[HSE06 + SOC] AgO [P21/c], holes: highest power factor over relaxation time (300 K) = 26 ×10¹⁰ W/(m K² s), highest power factor over relaxation time (600 K) = 60 ×10¹⁰ W/(m K² s), highest power factor over relaxation time (900 K) = 85 ×10¹⁰ W/(m K² s)
[r²SCAN] Pd7InBi2 [I4/mmm]: shear modulus = 38.5 GPa, Young's modulus = 105 GPa, Poisson ratio = 0.36, density = 11.3 g/cm³, hydrostatic bulk modulus = 126 GPa, universal anisotropy index = 1.2
[r²SCAN] Sr2Ir4InGa3 [P-4m2]: interband ε2 (0.5 eV) = 45, interband ε2 (0.75 eV) = 36, interband ε2 (1 eV) = 34, interband ε2 (1.25 eV) = 26, interband ε2 (1.5 eV) = 24, interband ε2 (2 eV) = 23
[r2SCAN+U] MnCr2VO6 [P1]: elastic constant (C11) = 342 GPa, elastic constant (C12) = 155 GPa, elastic constant (C13) = 147 GPa, elastic constant (C22) = 314 GPa, elastic constant (C23) = 144 GPa, elastic constant (C33) = 305 GPa
[AM05] CaMg2N2O8 [P-3]: volume = 12 Å³/atom
[WC] Ca2LaSc [P4mm]: density of states within about 0.2 eV of the Fermi level = 1.265 states/eV per atom
[r²SCAN] Sc2RhPdAl4 [Amm2]: plasma frequency = 4.12 eV, rms Fermi velocity = 4.35 ×10⁵ m/s, resistivity times mean free path = 13.5 ×10⁻¹⁶ Ω m², lowest plasma frequency = 3.61 eV, highest plasma frequency = 4.57 eV, resistivity times mean free path along best axis = 11.9 ×10⁻¹⁶ Ω m²
[r2SCAN with HSE06 band edges] wakefieldite (YVO4), substitutional zirconium on the yttrium site (remark: further charges may be stable): unpaired electrons (charge +1) = 0.00, unpaired electrons (charge 0) = 1
[r2SCAN+rVV10] Ba2MgP2 [Cmc21], at 300 K: median speed (heat carriers along the best direction) = 1.7 km/s, median lifetime (heat carriers along the best direction) = 16 ps
[HSE06] monoclinic HfO2 [P2_1/c], substitutional tin on the hafnium site next to hydrogen at an interstitial site: net spin moment (charge +1) = 0 μB, net spin moment (charge -1) = 0 μB, net spin moment (charge -3) = 0 μB
[r2SCAN+rVV10] Ca3SbP [Pmma]: interband ε2 (3 eV) = 9.4, interband ε2 (5 eV) = 7.2
[r²SCAN] CsTlCuF6 [Imma]: sizes of spin moments (with spin-orbit coupling, Cu) = 0.75 μB
[r²SCAN] Y2Al2Ge2C [I4/mmm]: nearest neighbours (Al–C) = 2.06 Å, nearest neighbours (Y–C) = 2.39 Å, nearest neighbours (Al–Ge) = 2.84 Å
[r²SCAN] Ca2Ag2Zn3 [C2/m]: mean Bader basin volume (Ca) = 14.7 Å³, mean Bader basin volume (Ag) = 26.5 Å³, mean Bader basin volume (Zn) = 20.6 Å³
[r²SCAN] ZnSc2Hf [P4/mmm]: density of states within about 0.2 eV of the Fermi level = 0.914 states/eV per atom, mean Fermi velocity = 2.548 10⁵ m/s, Drude plasma energy (mean over directions) = 2.945 eV, Drude plasma energy (in the basal plane) = 3.372 eV, Drude plasma energy (along c) = 1.812 eV, resistivity times mean free path, ρλ (mean over directions) = 15.95 10⁻¹⁶ Ω m²
[r2SCAN+U] Cu2CrF6 [Pnnm]: field gradient Vzz (Cu) = -11.0 ×10²¹ V/m², field gradient's asymmetry (Cu) = 0.07, quadrupole coupling size (Cu) = 58.3 MHz, highest NQR line (Cu) = 29.1 MHz, field gradient Vzz (Cr) = 1.60 ×10²¹ V/m², field gradient's asymmetry (Cr) = 0.23
[PBEsol] CdSe [P3_121] (remark: doubtful: the cell's symmetry or starting geometry may have kept it from a lower structure): volume = 25 Å³/atom [experimental value: CdSe (P63mc): volume = 28.05 Å³/atom (diffraction)]
[PET-MAD-S 1.6 (machine-learned potential)] Pt8Cd [I4/mmm] (remark: without LO-TO splitting): highest zone-center phonon = 179 cm-1
[r²SCAN] BaSnTeO6 [P312]: isochoric specific heat at 298 K = 0.351 J/(g K)
[r²SCAN] Ba3Ti2O7 [Fmm2]: largest Pockels coefficient = 23.5 pm/V, largest n3r = 249 pm/V, largest n3r over the permittivity along the field = 7.46 pm/V
[r2SCAN+rVV10] C4H12BN [P-1]: formation energy = -0.2 eV/atom
[r2SCAN+U and HSE06] Sr4MnRuO8 [Cmmm]: static dielectric constant = 21
[r²SCAN] beta-BeO: strongest infrared line = 701 cm-1, strongest infrared line's intensity = 884 km/mol, total infrared intensity = 1690 km/mol, highest polar longitudinal frequency = 1171 cm-1 [experimental value: BeO (wurtzite, P63mc): zone-centre LO phonon = 1085 cm⁻¹ (single crystal, A1)]
[r²SCAN] Cu/Ga2AsP(001) interface: interface energy = 1.26 J/m²